Computed values

* Ba₂NBr (space group R-3m, #166): r2SCAN + SOC (remark: The undoped crystal's own electrons and holes change the coefficient by 10 μV/K or more up to 10¹⁸ per cm³ at 900 K, and the second set's often at heavier doping and lower temperature too. Those values hang on the gap, and on giving electrons and holes the same relaxation time. r2SCAN usually makes a gap too narrow. HSE06 gives these bands a gap of 1.90 eV) thermoelectric power of the undoped crystal parallel to the a axis at 900 K -531 uV/K, c-axis Seebeck coefficient α_c (undoped, T = 900 K) -643 uV/K
* LaRh₂O₆ (space group P-31m, #162), ε_biax = -2.4% in the (10-10) plane: r2SCAN c-axis length 5.014 Å, ρ 6.239 g cm⁻³, mean NN distance 2.004 Å, shortest La–neighbor distance in the first coordination shell 2.385 Å, maximum distance from La to its first-shell neighbors 2.418 Å, out-of-plane strain ε_⊥ for the (10-10) orientation 2.643 %
* Mo₂Ni₃Pt₃ (space group Immm, #71): r2SCAN D(E_F) 0.80 per eV per atom
* K₂SiH₆ (space group Fm-3m, #225): MACE-MPA-0 (machine-learned potential) (remark: without LO-TO splitting) top zone-centre optical mode 1723 cm^-1 [experiment: highest zone-centre phonon = 1739 cm⁻¹ (powder, Raman)]
* Sc₆Bi₅Sb (space group C2/m, #12): r2SCAN+rVV10 bare conduction-electron plasma energy E_p 2.59 eV, lowest plasmon energy 15.39 eV, percentage of solar radiation absorbed by an opaque slab 54 %, daylight transmittance of a 10 nm film 26 %, energy width ΔE of the hyperbolic window 0.00 eV, mean ε2 over 800–2500 nm (interband only, no Drude term) 13
* Pd₆Zn₅Al (space group Immm, #71): r2SCAN PDOS(E_F) of palladium 4d orbitals per eV per atom of Pd 0.14, PDOS(E_F) of zinc 3d orbitals per eV per atom of Zn 0.006, PDOS(E_F) of aluminum 3p orbitals per eV per atom of Al 0.44
* NiInTiSe₃ (space group P2₁/m, #11): r2SCAN electric field gradient V_zz at Ni -3.59 ×10²¹ V/m², asymmetry parameter of the electric field gradient at Ni 0.75, Ni NQCC (absolute value) 14.1 MHz, highest zero-field quadrupole resonance frequency of the Ni nuclei 7.66 MHz, electric field gradient V_zz at In 4.50 ×10²¹ V/m², asymmetry parameter of the electric field gradient at In 0.27
* ScTiAu₄Ga₂ (space group P4/mmm, #123): r2SCAN plasma energy 4.80 eV, root-mean-square Fermi velocity 6.94 ×10⁵ m/s, resistivity–mean free path product (ρλ) 15.2 ×10⁻¹⁶ Ω m², lowest plasma frequency ω_p 4.67 eV, largest principal plasma frequency 4.87 eV, resistivity–mean free path product along the best axis 14.8 ×10⁻¹⁶ Ω m²